1. orthorhombic B₄P₂AsSb (space group Amm2), at 5 GPa: SCAN+rVV10 computed band gap 0.7 eV
2. tetragonal EuPd₂Si₂(1 0 1) surface (space group I4/mmm), a half-occupied layer of Eu termination above Pd: r2SCAN meta-GGA outer atoms move out from slab middle (Eu) -0.11 Å
3. monoclinic Y₄Ta₂Ga₃C₃ (space group C2/c): r2SCAN meta-GGA plasma frequency 2.39 eV, rms Fermi velocity 3.91 ×10⁵ m/s, resistivity times mean free path 34.3 ×10⁻¹⁶ Ω m², lowest plasma frequency 1.46 eV, highest plasma frequency 2.81 eV, resistivity times mean free path along best axis 25.0 ×10⁻¹⁶ Ω m²
4. Ca6Sn2ON (space group Fm-3m): r2SCAN meta-GGA states at the Fermi level 0.47 per eV per atom
5. NaPd3B (space group Pm-3m), (111) surface: r2SCAN meta-GGA surface energy 1.4 J/m2
6. cubic MgO (space group Fm3̄m): r2SCAN+U volume 9 Å³/atom; vs lab value: volume 9.34 Å³/atom (diffraction)
7. Co5NiCu2 (space group Pmm2), Ru substituting for Co (next to 8 Co and 4 Cu), 1 in 20: r2SCAN meta-GGA (remark: doubtful) net spin moment of the cell 39.11 μB
8. Cu2CdSiSeS3 (space group Cm): r2SCAN shifted to the HSE06 gap refractive index at 589 nm (along b) 2.78, refractive index at 589 nm (along c) 2.78, refractive index at 589 nm (perpendicular to the bc plane) 2.85